First-principles data

* Cr3CP [Cmcm, #63]: GGA-PBEsol (remark: doubtful) total magnetic moment per atom 0.10 Bohr magnetons per atom
* MoIn7Ga8Sb16 [I-42m, #121]: r2SCAN+rVV10 formation energy from the elements -0.10 eV atom⁻¹
* ordered Mg0.25Zn0.75Te [Amm2, #38], cadmium incorporated on the zinc sublattice (site 1 of 2), 5.56% Cd: GGA-PBEsol computed widest gap in the density of states around EF 1.203 eV, computed energy gap between occupied and unoccupied states 1.203 eV; vs lab value: undoped Mg0.25Zn0.75Te (alloy, F-43m): band gap = 2.4 eV (UV-vis-NIR transmittance)
* BaIr2GaB [I4mm, #107]: r²SCAN Ga 4p PDOS per atom integrated over occupied states 2.3, occupied Ga 4p band centre relative to EF -2.83 eV, B 2p PDOS per atom integrated over occupied states 2.5, occupied B 2p band centre relative to EF -3.97 eV
* Ir2Si [Pnma]: r²SCAN Fermi-level density of states 0.45 per eV per atom
* ordered La2Sn0.5Ge0.5Te [P2/m, #10]: r2SCAN+rVV10 N(EF) with SOC 0.12 per eV per atom
* NaBaP3O6N3H3 [C2/m, #12]: r²SCAN modulus of the barium nuclear quadrupole coupling e²Qq/h 34.5 MHz, highest zero-field quadrupole resonance frequency of the Ba nuclei 18.0 MHz
* Ti(AsO4)F [C2/c, #15], at 300 K: r²SCAN heat-carrier mean free path (median) 15 nm, median vg (heat carriers) 3.1 km/s, thermal-conductivity-weighted median phonon lifetime 5.2 ps
* chalcopyrite AgGaTe2, vacant tellurium site: DD-RSH-CAM zero-phonon line for hole capture in charge state -1 0.85 eV, mean phonon energy of the q → q + 1 hole-capture transition with q = -1 13 meV
* P-62m Pd2Ge(11-21) on R3m RbIO3(11-20): r2SCAN+rVV10 (remark: this method failed a lab check: work of separation) work of separation per unit area 0.46 J/m^2
* YMn2AlC [Cmcm, #63]: r²SCAN computed energy gap 0.00 eV
* InNbB2O6 [Pmn21, #31], electrons: r2SCAN + SOC thermoelectric power at 900 K and a carrier density of 1e+18 cm⁻³ -688 uV/K, thermoelectric power at 900 K and a carrier density of 1e+19 cm⁻³ -490 uV/K, thermoelectric power at 900 K and a carrier density of 1e+20 cm⁻³ -301 uV/K, thermoelectric power at 900 K and a carrier density of 1e+21 cm⁻³ -150 uV/K
* LuBeCrO4 [Pnma, #62]: HSE computed minimum direct energy gap 4.43 eV, computed band gap including spin-orbit coupling 4.28 eV
* fcc Rh(111) deposited on fcc Au(111): r2SCAN+rVV10 work of separation per unit area 3.00 J/m^2, minimum atom–atom distance between film and substrate 2.65 Å, contact potential 0.07 eV
* Y2Rh2Sn [C2/c, #15]: r²SCAN elastic modulus c11 159 GPa, elastic modulus c12 88.3 GPa, elastic modulus c13 82.3 GPa, elastic modulus c22 146 GPa, elastic modulus c23 90.9 GPa, elastic modulus c33 154 GPa
* MgAuF5 [P-1]: HSE high-frequency dielectric constant 2.34, index of refraction 1.53, optical anisotropy Δn 0.192, sub-bandgap reflectance 0.044, electronic polarizability 7.03 Å³ per formula unit